DFT-r2SCAN predicts that TaTc (Pm-3m) has a net magnetic moment of 0.00 μB per atom.
DFT-r2SCAN gives rock-salt TiC (Fm-3m) an electron-phonon coupling constant λ of 0.208 and an electrons' mean free path at 300 K of 23.18 nm.
DFT-r2SCAN gives trigonal Zr5CdP4 (No. 164) a share of sunlight that a flat surface absorbs of 41 %, a plasmonic quality −ε1/ε2 at 532 nm of 0.25, a reflectance at 532 nm of 54 % and a transmittance of daylight through a film 10 nm thick of 27 %.
DD-r2SCANH with spin-orbit coupling predicts that hexagonal Rb3CuC4 (No. 194) has a computed band gap of 5.24 eV.
spin-polarised G0W0 from HSE06 (with PBE+U's spin-orbit coupling added) predicts that ZnVF4 (I41md) (start: HSE06) has a band gap by G0W0 from HSE06 with spin-orbit coupling of 4.72 eV, a splitting of the conduction edge between the spins by G0W0 from HSE06 with spin-orbit coupling of 0.00 eV and a margin from the conduction edge up to the lowest empty d level by G0W0 from HSE06 with spin-orbit coupling of 2.70 eV.
PET-OMAD-S (machine-learned potential) gives Nb2Fe2SbAs (P-4m2) a bulk modulus of 171 GPa.
DFT-r2SCAN predicts that Mo2O6·H2O (Cc) has a computed least direct gap of 2.16 eV.
vdW-DF-cx predicts that a sheet of TlAlBr4 (C2/m) (1 layer) has a mean electron effective mass of 0.59 electron masses.
DFT-PBEsol predicts that tetragonal HfZrC2 (No. 123) (superlattice, 1/1 stacking) has a resistivity from phonons at 300 K (in the basal plane) of 15.77 μΩ cm, a resistivity from phonons at 300 K (along c) of 15.65 μΩ cm, an electron-phonon coupling constant λ of 0.175 and an electrons' mean free path at 300 K of 22.45 nm.
DFT-PBEsol gives alpha-CuGaO2 (under biaxial strain of -1% in the (0001) plane) a computed band gap of 0.96 eV. In the lab, unstrained CuGaO2 (R-3m) shows a band gap of 2.55 eV (powder, optical absorption).
revPBE predicts that tetragonal SnGe7 (No. 121) has a computed gap between filled and empty levels of 0.000 eV.
r2SCAN+rVV10 predicts that trigonal V2WO6 (No. 162) has a density of 7.00 g/cm³, a cohesive energy of 6.50 eV/atom and a states at Fermi level of 0.281 per eV per atom. Measurements on V2WO6 (P42/mnm) find a density of 6560 kg/m³.
DFT-PBE gives anti-Ruddlesden-Popper Ca4Sb2O (No. 139) a net magnetic moment of 0.00 μB per atom.
DFT-PBE predicts that B1 ZrN (under biaxial strain of -2.25% in the (001) plane) has a resistivity times mean free path, ρλ (in the basal plane) of 6.386 10⁻¹⁶ Ω m², a resistivity times mean free path, ρλ (along c) of 6.792 10⁻¹⁶ Ω m², an energy relative to the unstrained cell of 25.40 meV/atom and a mean in-plane stress, positive in tension of -15.52 GPa.
DFT-r2SCAN gives tetragonal MgGa2S4 (No. 82) a formation energy of -1.08 eV per atom.
DFT-r2SCAN gives tetragonal Gd2BeSi2 (No. 127) a net magnetic moment of 0.00 μB per atom.
DFT-HSE06 predicts that cubic Cs2PtF6 (No. 225) has a net magnetic moment of 0.00 μB per atom.
r2SCAN+rVV10 predicts that hexagonal ZrNiAl (No. 189) has a density of 6.22 g/cm³, an energy above competing phases of -60 meV/atom, a cohesive energy of 5.55 eV/atom and a states at Fermi level of 0.34 per eV per atom.
DFT-r2SCAN predicts that K2LiAlH6 (P63mc) has a density of 1.61 g/cm³, an energy above competing phases of -19 meV/atom and a cohesive energy of 2.46 eV/atom. As measured, K2LiAlH6 (R-3m) has a density of 1.571 g/cm³.
DFT-r2SCAN gives cubic Sr (No. 229) a volume of 55.8 Å³ per atom. In experiments on Sr (Fm-3m), the volume is 56.32 Å³/atom (diffraction).
DFT-r2SCAN predicts that orthorhombic YIrGa2 (No. 63) has a formation energy of -0.83 eV per atom.
Boltzmann equation in r2SCAN+rVV10 gives hexagonal RbBaSb (No. 194) (temperature: 300) a mean lattice thermal conductivity in r2SCAN with dispersion forces at 300 K of 1.21 W/(m K).
r2SCAN+U fit to orders predicts that monoclinic VO2 (No. 14) (transition: Curie) has a Curie-Weiss temperature by the fit to orders of 181 K, a magnon bandwidth by the fit to orders of 142 meV and a spin-wave stiffness by the fit to orders of 189 meV Å². When it is measured, the Curie-Weiss temperature is -720 K.
WC predicts that the (11-20) surface of Ga5As4Sb (R3m) (8.1 Å film) has a computed smallest direct gap of 1.245 eV.